Computed values

K<sub>2</sub>SnSi<sub>3</sub>O<sub>9</sub>·H<sub>2</sub>O in P2<sub>1</sub>2<sub>1</sub>2<sub>1</sub>, orthorhombic | DFT (r2SCAN) | electron effective mass for density of states calculations 0.51 m₀ | density of states effective mass of holes m<sub>dh</sub> 10.97 m₀ | closest approach in energy of the next band to the lowest conduction band in the vicinity of the CBM 0.79 eV | minimum directional electron effective mass 0.47 m₀ | m*<sub>e</sub> along the heaviest axis 0.57 m₀ | energy separation between the CBM and the opposite-spin conduction band edge 0.00 eV
RhPtZn in Pm | DFT (r2SCAN) | interband contribution to ε<sub>2</sub> at 0.5 eV 118 | interband contribution to ε<sub>2</sub> at 0.75 eV 63 | interband contribution to ε<sub>2</sub> at 1 eV 46 | interband contribution to ε<sub>2</sub> at 1.25 eV 37 | interband contribution to ε<sub>2</sub> at 1.5 eV 29 | interband contribution to ε<sub>2</sub> at 2 eV 19
Ba<sub>2</sub>SrGe<sub>6</sub> in Immm, orthorhombic | DFT (r2SCAN) | ρλ along the worst axis 271 ×10⁻¹⁶ Ω m²
tetragonal MgF<sub>2</sub> (100)/trigonal GeO<sub>2</sub> (10-11) interface | r2SCAN+rVV10 | shortest distance across the interface 1.77 Å
Heusler DyAu2In | DFT (r2SCAN) | reflectance at a wavelength of 450 nm 52 % | reflectance at a wavelength of 550 nm 76 % | reflectance at a wavelength of 633 nm 80 % | reflectance at a wavelength of 650 nm 81 %
Cu2Al in C2/m | EAM (force field) (remark: doubtful: it relaxed to a cell whose proportions differ from the given one's by over 8%) | cell volume per atom 13.5 Å³ per atom
W3RuN4 in P3m1 | PET-OMat-S (machine-learned potential) | lowest zone-center optical phonon frequency (negative if imaginary) 42.99 cm^-1
FrEuPS<sub>4</sub> in P2<sub>1</sub>/m, monoclinic | r2SCAN+rVV10 | electron effective mass m<sub>n</sub>* (density of states) 0.61 m₀ | N<sub>C</sub> (300 K) 1.2e+19 cm^-3 | ΔE to next CB (same spin) 0.38 eV | energy of the opposite-spin conduction band minimum above the CBM 0.00 eV | DOS effective mass m*<sub>DOS</sub> (holes) 18 m₀ | valence-band effective DOS at 300 K 1.9e+21 cm^-3
Fe(N<sub>2</sub>H<sub>4</sub>)(PO<sub>4</sub>) in Pccn, orthorhombic | DFT (r2SCAN) | cell volume per atom 8.8 Å³ per atom [experimental value: volume 8.72 Å³/atom (293 K, diffraction)]
NiTiTeO6 in P-31c, no. 163, for T = 600 K | r2SCAN+U | frequency below which phonons contribute 50% of κ<sub>L</sub> in 100 nm grains 87 cm^-1 | frequency below which phonons contribute 90% of κ<sub>L</sub> in 100 nm grains 281 cm^-1
K<sub>3</sub>AgCr<sub>2</sub>O<sub>8</sub> in P-3m1, trigonal | DFT (r2SCAN) | electric field gradient V<sub>zz</sub> at Ag -4.03 ×10²¹ V/m² | η of the EFG at Ag 0.00 | electric field gradient V<sub>zz</sub> at Cr -1.55 ×10²¹ V/m² | η of the EFG at Cr 0.00 | magnitude of the Cr quadrupole coupling constant 5.61 MHz | highest nuclear quadrupole resonance frequency of chromium 2.81 MHz
SrCaPt8B2 in P6/mmm | DFT (r2SCAN) | cell volume per atom 16.4 Å³ per atom